- RbSrRhF6 (Imma): HSE06 calculated energy gap 3.36 eV
- scandium oxyfluoride (ScOF) (Pmmn): HSE06 calculated energy gap 6.50 eV
- GeTeBr (C2/m): HSE06 calculated energy gap 1.32 eV
- Ba2NiO6H6 (P21/c): HSE06 calculated energy gap 5.25 eV
- RbGd(NH2)4 (C2/c): HSE06 calculated energy gap 4.00 eV
- LaAsSe (Pnma): HSE06 calculated energy gap 0.93 eV
- barium zirconium sulfide (BaZrS3) (R-3c): HSE06 calculated energy gap 1.73 eV; vs lab value: BaZrS3 (Pnma): band gap = 1.78 eV (powder, diffuse reflectance)
- RuLuCa2O6 (P21/c): HSE06 calculated energy gap 2.45 eV
- MgBa2H6 (P-3m1): DD-r²SCANH with spin-orbit coupling calculated energy gap 4.78 eV
- HgZn2S3 (P21), (110) surface, 11.4 Å film: vdW-DF3-opt1 calculated energy gap 1.46 eV
- InIr2Nb2Sb (I-42d): HSE06 calculated energy gap 0.97 eV
- RhZnSi2 (Pmmn): HSE06 calculated energy gap 0.00 eV